Experimental results

formula, source, conventional cell volume [Å³]
"C2H3O2N2 (P-1, Z = 4, 293 K, diffraction)", experimental, 359.4
"Rb3CrF7 (P4/mbm, Z = 2, diffraction)", experimental, 385.7